DFT results

According to DFT (r2SCAN), ZrNbNi2Ga2 (P-62m) has a crystal density of 8.18 g/cc, a cohesive energy Ec of 5.07 eV per atom and a N(EF) of 0.45 per eV per atom.
According to DFT (r2SCAN), F4 K1 U1 (Pnma) has a crystal density of 6.23 g/cc, an E_compound − E_competing phases of -48 meV atom⁻¹ and a cohesive energy Ec of 5.34 eV per atom.
According to hybrid DFT (HSE06), MgI2·2H2O (C2/m) has a computed minimum vertical gap between the valence and conduction bands of 4.94 eV.
At the DFT (r2SCAN) level, N1 Nb1 Tc1 (P4/nmm) (NM calculation) shows a bulk elastic modulus of 316 GPa.
At the hybrid DFT (HSE06) level, cesium silver bismuth chloride double perovskite (Fm-3m) shows a bulk modulus calculated with the HSE06 hybrid functional of 24 GPa, a shear modulus (HSE06) of 8 GPa and a Young's modulus calculated with HSE06 of 22 GPa.
According to DFT-PBEsol, B4 zinc oxide (+2% [0001] uniaxial strain) has an average lateral strain of -0.656 %.
According to r2SCAN, from the Fermi surface, Be1 Fe2 Si1 (I4/mmm) has a mean free-carrier plasma frequency ωpl of 5.56 eV.
At the r2SCANh level, Ca1 P2 Si1 (I-42d) shows a computed minimum vertical gap between the valence and conduction bands of 2.33 eV and a crystal density of 2.50 g/cc.
According to DFT (r2SCAN), sodium orthoniobate (C2/m) has a computed minimum vertical gap between the valence and conduction bands of 4.53 eV.
According to DFT-PBE, B4 Ir1 Ta4 (C2/m) has a volume of 12 Å³/atom.
At the DFT-PBE level, α-magnesium antimonide shows a total magnetic moment per atom of 0.0 μ_B/atom.
According to DFT (r2SCAN), Ge1 N4 Si2 (P2_1/m) has an electron effective mass of 0.44 m0.
According to DFT-PBEsol, Bi2 La3 Sr1 (Immm) has a near-Fermi-level density of states (DOS, window half-width ≈ 0.4 eV) of 1.139 states/eV per atom, a highest zone-center phonon frequency of the computed cell of 123.2 cm⁻¹ and a mixing enthalpy with respect to I4/mmm Sr2Bi and I4/mmm La2Bi of 107.2 meV atom⁻¹.
According to DFT-PBE, MgGeN2 (R3m) has a wavenumber of the lowest-lying optical phonon at the Brillouin zone centre (negative if imaginary) of 152.4 cm⁻¹.
At the r2SCAN+rVV10 level, Cs2 P3 (Fmmm) shows a crystal density of 3.40 g/cc, an E_compound − E_competing phases of -59 meV atom⁻¹ and a cohesive energy Ec of 3.06 eV per atom.
According to DFT (r2SCAN), Ti2TcSn (Fm-3m) has a crystal density of 7.80 g/cc, a cohesive energy Ec of 5.03 eV per atom and a N(EF) of 0.80 per eV per atom.
At the DFT (r2SCAN) level, Cl4 I2 K2 Te1 (I4/m) shows a formation energy of -1.2 eV per atom.
According to PET-OMat-S (machine-learned potential), Br4 Cl2 Cs2 Sn1 (I4/mmm) has a volume of 38 Å³/atom.
According to DFT (r2SCAN), antimony(III) oxyfluoride (Pna2_1) has a volume of 18 Å³/atom. Experimentally, SbOF (Pnma) has a volume of 16.62 Å³/atom (diffraction).
At the DFT-PBE level, Au1 Eu1 (Pm-3m) shows a crystal density of 11.07 g/cc, an E_compound − E_competing phases of 28 meV atom⁻¹, a cohesive energy Ec of 3.30 eV per atom and a N(EF) of 1.06 per eV per atom.
According to PBEsol against the same structure, Al1 K1 O8 Si3 (P3) (compare: structure) has a PBEsol energy relative to the lower-energy structure in its trial report of 21 meV atom⁻¹.
According to PBEsol+DMFT at 600 K, Ba1 Mn2 O3 (Immm) (double counting: following, kelvin: 600) has a share of the density of states projected onto magnetic ions at the poorer gap edge in dynamical mean-field theory (0 if there is no gap or a wide band sets it) of 0.0 %.
At the r2SCAN's bands with HSE06's correction to the gap (with spin-orbit coupling) level, rhombohedral cesium germanium chloride (R3m) (temperature: 300, carriers: holes, doping: 18) shows a computed electronic band gap Eg with SOC included of 2.34 eV.
At the r2SCAN+U level, ferric oxide (P-1) shows a site magnetic moment (max.) of 3.97 μ_B, a net magnetization of 0.00 T and a lowest energy among non-FM spin configurations, referenced to FM of -189 meV per magnetic atom. When Fe2O3 (α, corundum, R-3c) is measured, the ordered moment is 5 μB (for Fe, approximate, neutron diffraction). When Fe2O3 (γ (maghemite)) is measured, the saturation magnetisation is 0.503 T (bulk).